Computed values

## demicheleite-(Br) (BiSBr), after r2SCAN+rVV10 structural relaxation
QSGW results
calculated bandgap energy: 3.25 eV
experiment: optical gap 1.96 eV (optical absorption)

## orthorhombic Cu1 S3 Y4 (Cmmm)
r2SCAN results
calculated bandgap energy: 0.00 eV

## tetragonal K2 Po4 Ra1 Sn1 (I-42m)
r2SCAN+rVV10 results
calculated bandgap energy: 0.69 eV

## Pd6AuCu2Sn3 (Pmmm), -0.75% biaxial strain in the (010) plane
BEEF-vdW results
calculated bandgap energy: 0.00 eV

## monoclinic Ca2 La1 Nb1 O6 (C2/m)
DD-RSH-CAM results
calculated bandgap energy: 5.71 eV

## rhombohedral Lu1 Na1 Te2 (R-3m)
HSE12s results
calculated bandgap energy: 1.94 eV

## Mo2 Ti3, (0001) thin film, thickness ≈ 9 Å, indexed as {111} in the underlying cubic cell, V substituted for the outermost Ti
LDA results
calculated bandgap energy: 0.00 eV

## tetragonal Ag2 In1 Sb1 Se4 (I-4m2)
r2SCAN results
calculated bandgap energy: 0.00 eV

## monoclinic Ge2 S1 Se1 (P21/c), freestanding sheet, number of layers: 2
HSE06 results
calculated bandgap energy: 1.88 eV
experiment: bulk Ge2 S1 Se1 (alloy, Pnma): band gap 1.28 eV (optical absorption)

## orthorhombic La2 S3 Se1 (Imm2)
HSE06 results
calculated bandgap energy: 2.48 eV

## tetragonal Rh5 Zn1 (P4/mmm), (1 0 1) slab, 13.1 Å thick film
HSE12s results
calculated bandgap energy: 0.00 eV

## triclinic K1 Nd1 O8 S2 (P-1)
HSE06 results
remark: 4f levels left out
calculated bandgap energy: 7.59 eV

## triclinic C18H34B2FeN2 (P-1)
HSE06 results
calculated bandgap energy: 4.81 eV

## rhombohedral In1 Mn2 O6 Pa1 (R3)
HSE06 results
calculated bandgap energy: 3.69 eV

## tetragonal Cd1 Cs2 F6 Sn1 (P4/mmm)
HSE06 results
calculated bandgap energy: 1.95 eV

## monoclinic Ca7 Ge2 N9 Nb1 (P21/m)
HSE06 results
calculated bandgap energy: 3.38 eV

## Rb4Sm3NpS8 (R-3m)
HSE06 results
remark: 4f levels left out
calculated bandgap energy: 1.83 eV

## monoclinic Au2 Fe1 In1 O6 (C2/c)
HSE06 results
calculated bandgap energy: 2.31 eV

## rhombohedral Al1 As3 Ga3 Sb1 (R3m), +1.2% (0001) biaxial strain
HSE06 results
calculated bandgap energy: 0.63 eV

## Cu2Au (Immm)
r2SCAN results
calculated bandgap energy: 0.00 eV

## orthorhombic In1 O3 Y1 (Ibca)
HSE06 results
calculated bandgap energy: 3.62 eV
experiment: In1 O3 Y1 (P63cm): band gap 3.8 eV (powder, diffuse reflectance edge)

## monoclinic As1 Br1 O2 V1 (P21/m)
HSE06 results
calculated bandgap energy: 3.63 eV

## monoclinic Cs1 I8 Rb3 (Cm)
HSE06 results
calculated bandgap energy: 1.69 eV

## Y3IrNi2Al3 (P-62m), (10-10) surface, 12.1 Å film
r2SCAN results
calculated bandgap energy: 0.00 eV

## Mn3SnCl8 (R-3m)
HSE06 results
calculated bandgap energy: 3.99 eV

## rhombohedral Ba6 Mg7 (R-3m)
r2SCAN results
calculated bandgap energy: 0.00 eV

## orthorhombic Cd3 Mg1 Se4 (Pmm2)
LDA results
calculated bandgap energy: 0.73 eV

## zinc-blende BeS (F-43m), +1% biaxial strain in the (001) plane
HSE06 results
calculated bandgap energy: 3.94 eV
experiment: unstrained BeS (F-43m): band gap 5.5 eV

## tetragonal Ag2 Au1 In1 (P4/mmm)
WC results
calculated bandgap energy: 0.00 eV

## CsTiF4 (P4/nmm)
HSE06 results
calculated bandgap energy: 3.52 eV

## tetragonal Al1 Sb1 (P42/mnm)
sX-LDA results
calculated bandgap energy: 1.00 eV
experiment: Al1 Sb1 (F-43m): band gap 1.63 eV (300 K, bulk)

## LiNbO3-type MgTiO3, uniaxial strain ∥ [11-20]: +1%
TASK results
calculated bandgap energy: 4.34 eV
experiment: unstrained MgTiO3 (R-3): band gap 3.7 eV (298 K)